First-principles data

EAM (force field) gives WMo2 [P-3m1] a cell volume per atom of 15.8 A^3/atom.

r²SCAN+rVV10 gives Tl(IO3)3 [R-3] a wavenumber of the lowest optical phonon at the Γ point of 55 cm^-1, a max. Gamma-point phonon frequency (incl. LO/TO splitting) of 814 cm^-1 and a smallest eigenvalue of the total (electronic + ionic) static dielectric tensor of 6.97.

HSE06 predicts that Ge$_{3}$As$_{2}$Te$_{6}$ [R-3m] has a computed band gap E$_{g}$ of 0.40 eV.

HSE (33% exact exchange) defect energies with mass action gives CuInSe$_{2}$:Zn (30% CuGaSe$_{2}$, [Zn] = 10^17 cm⁻³, growth temperature 600 °C, anion share 1, Cu share 1) (remark: in holes, at the solubility limit) a log10 of the doping limit per cubic centimeter of 19.71.

HSE06 gives Rb3PtH5 [P4/mbm] a computed band gap E$_{g}$ of 3.68 eV.

rev-vdW-DF2 predicts that Sr$_{2}$ZnP$_{2}$ [I4/mmm] has a stiffness matrix element C44 of -4.65 GPa.

PBEsol gives Nb$_{2}$O$_{5}$ [Pbam] a ρ$_{calc}$ of 3.657 g/cc, an average nearest-neighbor distance ⟨d$_{NN}$⟩ of 1.848 angstrom, an a-axis lattice constant of 5.639 angstrom, a b-axis lattice constant of 12.08 angstrom, a unit-cell parameter c of 3.543 angstrom and a shortest interatomic distance involving Nb of 1.797 angstrom. When Nb2O5 (monoclinic) is measured, the density is 4.6 g/cm³.

SevenNet-0 (machine-learned potential) predicts that LaAuGe [P6$_{3}$mc] has an E$_{f}$ of -0.89 eV/atom.

r²SCAN+D4 predicts that GeAs [R3m] has an E$_{f}$ of 0.11 eV/atom.

r²SCAN predicts that NaInSe$_{2}$ [I-42d] has a cell volume per atom of 30.4 A^3/atom. In experiments on NaInSe2 (R-3m), the volume is 23.79 Å³/atom (diffraction).

r²SCAN+rVV10 predicts that Zr$_{2}$SiSb$_{3}$ [P4/nmm] has a width of the hyperbolic energy window of 0.00 eV, a metric chroma (C*) of 3, a lightness in CIE L*a*b* colour space of 79, a redness (a*) of -1, a yellowness (b*) of 3 and a minimum plasma energy over polarizations of 1.26 eV.

PBE predicts that argutite (GeO$_{2}$) ((001)-plane biaxial strain: -0.5%) has a computed E$_{g}$ (direct) of 1.680 eV. Measurements on unstrained GeO2 (rutile, P42/mnm) find a band gap of 4.68 eV.

PBE gives Dy3Tl2 [P4/mbm] (remark: 4f moments left out) a net spin moment of 0.00 μB/atom.

r²SCAN predicts that beta-BeO has a modulus of rigidity of 140 GPa and a Young's modulus of 344 GPa. In experiments on BeO (P63mc), the Young's modulus is 400 GPa (ceramic, hot-pressed). In experiments on BeO (bromellite, P63mc), the shear modulus is 162 GPa (298 K).

r²SCAN+rVV10 predicts that SrAs$_{3}$ [C2/m] has a net spin moment of 0.00 μB/atom.

CHGNet 0.3.0 (machine-learned potential) predicts that ZrTi2N3 [C2/m] (-1.2% biaxial strain in the (010) plane) has a cell volume per atom of 10.4 A^3/atom.

PBEsol+DMFT at 600 K gives MnAlO$_{3}$ [P-1] a magnetic-ion contribution to the states at the poorer edge of that gap of 59 %.

PBE0@PBE predicts that the (1 1 0) facet of AlB$_{2}$P$_{3}$ [Cmc2$_{1}$] (film thickness 15.5 Å) has a computed band gap E$_{g}$ of 2.26 eV.

LDA predicts that Ge3C [P-4m2] has a computed band gap E$_{g}$ of 0.00 eV.

r²SCAN predicts that HgWO$_{4}$ [I4$_{1}$/amd] has an electron band mass of 1.65 m0.

GFN1-xTB (tight binding) gives clausthalite (PbSe) (at p = 4 GPa) a cell volume per atom of 25.0 A^3/atom. In the lab, PbSe (Fm-3m) at ambient pressure shows a volume of 28.45 Å³/atom (120 K, diffraction).

r²SCAN predicts that NaCrO2 [C2/m] (+1.5% uniaxial strain along [001]) has an electron band mass of 1.16 m0.

r²SCAN+rVV10 predicts that LiAl$_{3}$Sb$_{2}$Te$_{2}$ [P-4m2] has a net spin moment of 0.00 μB/atom.

vdW-DF-cx predicts that thiospinel CuV$_{2}$S$_{4}$ (at p = 4.5 GPa) has a net spin moment of 0.00 μB/atom.